HSE06 hybrid DFT gives InSbS4 (I-4, tetragonal) (remark: relaxed again to an a axis 7% longer than its try's) a frequency of the strongest Raman line in HSE06 of 261 cm⁻¹, a scattering efficiency of the strongest Raman line above 50 cm⁻¹ in HSE06 of 1124.8 10⁻⁹ per cm and steradian, a scattering efficiency of all the Raman lines above 50 cm⁻¹, longitudinal ones aside, in HSE06 of 3343.4 10⁻⁹ per cm and steradian, a share of the strongest Raman line in the spectrum's area, in HSE06 of 34 % and a highest vibration at Γ, without the longitudinal shift, in HSE06 of 385 cm⁻¹.
r2SCAN meta-GGA predicts that LaCuAl6 (P4/mmm, tetragonal) has a bulk modulus of 82 GPa.
r2SCAN+U predicts that CuMn2O6 (P-31m, trigonal) has an energy of formation of -1.25 eV per atom.
r2SCAN+rVV10 with HSE06 band edges gives an orthorhombic LaAsTe(001)/monoclinic MgGeO3(110) stack a valence offset (film less substrate) of 4.19 eV and a conduction offset (film less substrate) of 0.06 eV.
r2SCAN meta-GGA predicts that ErBe13 (Fm-3c, cubic) has an electron phonon coupling lambda of 0.32, a three lowest branches share of lambda of 5 %, a superconducting temperature without 4f moments of 0.00 K, a superconducting temperature anisotropic without 4f moments of 0.00 K, a Sommerfeld coefficient with phonon enhancement of 7.4 mJ/(K² mol of formula units) and a states of both spins at Fermi level of 0.17 per eV per atom.
DFT (PBEsol) gives Mn8Co10NiPd (I4/mmm) (-1.2% biaxial strain in the (001) plane) a density of states within about 0.4 eV of the Fermi level of 1.133 states/eV per atom, a spin polarisation near the Fermi level of 27.47 %, a largest spin moment on one atom of 2.682 μB, an energy relative to the unstrained cell of 2.509 meV/atom and a mean in-plane stress, positive in tension of -2.946 GPa.
r2SCAN+rVV10 predicts that HfO2(010) [Pbca]/cubic ZrN(100) (remark: an idealized interface; this method failed its lab check) has an inverse interface capacitance with relaxed ions of 0.7 m²/F and an added equivalent oxide thickness with relaxed ions of 0.2 Å.
rVV10 gives Sn2PtSSe5 (P3m1, trigonal) (under an applied pressure of 2 GPa) a lowest optical phonon at the zone centre (negative if imaginary) of 28.19 cm⁻¹.
DFT (PBEsol) predicts that ordered AlP0.2Sb0.8 (I-4, tetragonal) (under an applied pressure of 3 GPa) has a bulk modulus of 72 GPa.
SOGGA11 predicts that MoV2TaC4 (R3m) has a density of states within about 0.2 eV of the Fermi level of 0.472 states/eV per atom.
r2SCAN meta-GGA gives Nb15MoO40F (C2, monoclinic) a mean Bader basin volume (Nb) of 9.3 Å³, a mean Bader basin volume (Mo) of 10.4 Å³, a mean Bader basin volume (O) of 15.2 Å³ and a mean Bader basin volume (F) of 13.2 Å³.
r2SCAN+rVV10 with HSE06 band edges predicts that the 2D heterostructure PbBi2Te4/antimonene (remark: unreliable, as it has next to no gap; this method failed a lab check: barrier for holes) has a hole barrier from the lower sheet into the upper of 0.616 eV.
HSE06 hybrid DFT predicts that CdO (Fm-3m, cubic) (-1.2% (001) biaxial strain) (remark: without LO-TO splitting) has a top optical phonon of 282 cm⁻¹. Experimentally, unstrained CdO (rocksalt, Fm-3m) has a highest zone-centre phonon of 262 cm⁻¹ (infrared measurements).
GW (G0W0@HSE06) predicts that Au2CdSiS3Se (Cm, monoclinic) has a theoretical smallest direct gap of 1.978 eV and a median energy of the optical transitions of 5.972 eV.
r2SCAN+rVV10 predicts that C22H24O6S2 (P-1) has an elastic constant (C45) of 1.2 GPa, an elastic constant (C46) of 0.3 GPa and an elastic constant (C56) of 0.8 GPa.
r2SCAN and r2SCAN+rVV10 gives CsAgCl2 (Cmcm) an electronic permittivity of 3.18, an ionic permittivity of 4.23, a refractive index of 1.78, a birefringence of 0.028, a reflectance below the gap of 0.079 and an electronic polarisability of 11.6 Å³ per formula unit.
DFT-LDA gives C48H20I4 (P-1, triclinic) (remark: doubtful) a hole mass (harmonic mean over directions) of 4.614 m_e.
HSE06 hybrid DFT gives YBi2IrO8 (Cmmm, orthorhombic) a theoretical band gap of 0.31 eV.
r2SCAN+U predicts that AgMgCrF6 (P-31c, trigonal) (temp. 300 K) has a frequency below which heat is carried in 100 nm grains (50%) of 60 cm-1 and a frequency below which heat is carried in 100 nm grains (90%) of 281 cm-1.
r2SCAN meta-GGA gives Ba2Ca3Pd2 (C2/m, monoclinic) (remark: metallic, and in good metals electrons carry most of the heat) a bulk over shear modulus of 1.93, a longitudinal sound speed of 2.89 km/s, a transverse sound speed of 1.60 km/s, a mean sound speed of 1.78 km/s, a Debye temperature of 162 K and a minimum lattice thermal conductivity of 0.32 W/(m K).
r2SCAN meta-GGA gives a (012)-oriented surface of CaSc3O5 (Cmcm, orthorhombic) a surface energy of 1.32 J/m².
MACE-MPA-0+D3(BJ) (machine-learned potential) predicts that SnSi3O8 (C2) (+4.5% biaxial strain in the (001) plane) (remark: doubtful: the cells may differ in a second way, such as a distortion that only some of them made, so their differences needn't come from the stated change) has an energy relative to the unstrained cell of 5.233 meV/atom.
r2SCAN meta-GGA predicts that La3Rh7Pt2 (R-3m) has an electrons per atom (filled shells, La 5d) of 2.1, a band centre from the Fermi level (filled shells, La 5d) of -2.56 eV, an electrons per atom (filled shells, La 4f) of 0.2, a band centre from the Fermi level (filled shells, La 4f) of -1.74 eV, an electrons per atom (filled shells, Rh 4d) of 8.2 and a band centre from the Fermi level (filled shells, Rh 4d) of -2.30 eV.
r2SCAN meta-GGA predicts that ZrNiRuAl (F-43m) has an energy of formation of -0.64 eV per atom.
r2SCAN meta-GGA predicts that FePd2Se2 (Ibam) has a net moment of 0.00 μB per atom.
r2SCAN+rVV10 gives Ti_{Cr} in CrVMoO7 (P-1, triclinic) (substitution level 1/4) a net spin moment of the cell of 10 μB and a largest spin moment on one atom of 2.498 μB.
r2SCAN meta-GGA gives Ti8Co3Al4 (P-4m2, tetragonal) a mean Bader charge (Ti) of 0.73 e, a mean Bader charge (Co) of -2.10 e and a mean Bader charge (Al) of 0.11 e.
HSE06 hybrid DFT predicts that AlGe2P (Pmm2, orthorhombic) has a theoretical least direct gap of 0.73 eV.
r2SCAN with HSE06 band edges predicts that F_{S} in CuHg2GaS4 (I-4, tetragonal) (remark: further charges may be stable) has a transition level above valence band (+1/-1) of 0.91 eV and a transition level below conduction band (+1/-1) of 0.07 eV.
r2SCAN meta-GGA predicts that PrRuSi (P4/nmm) has a colour CIELAB (L*) of 74, a colour CIELAB (a*) of -5, a colour CIELAB (b*) of 1 and a colour CIELAB (C*) of 5.
HSE06+D3 gives SICl (P1, triclinic) a theoretical band gap of 2.61 eV.
r2SCAN+rVV10 predicts that PbPtTe3 (P21/m, monoclinic) (spin-restricted) has a volume of 28.8 Å³ per atom.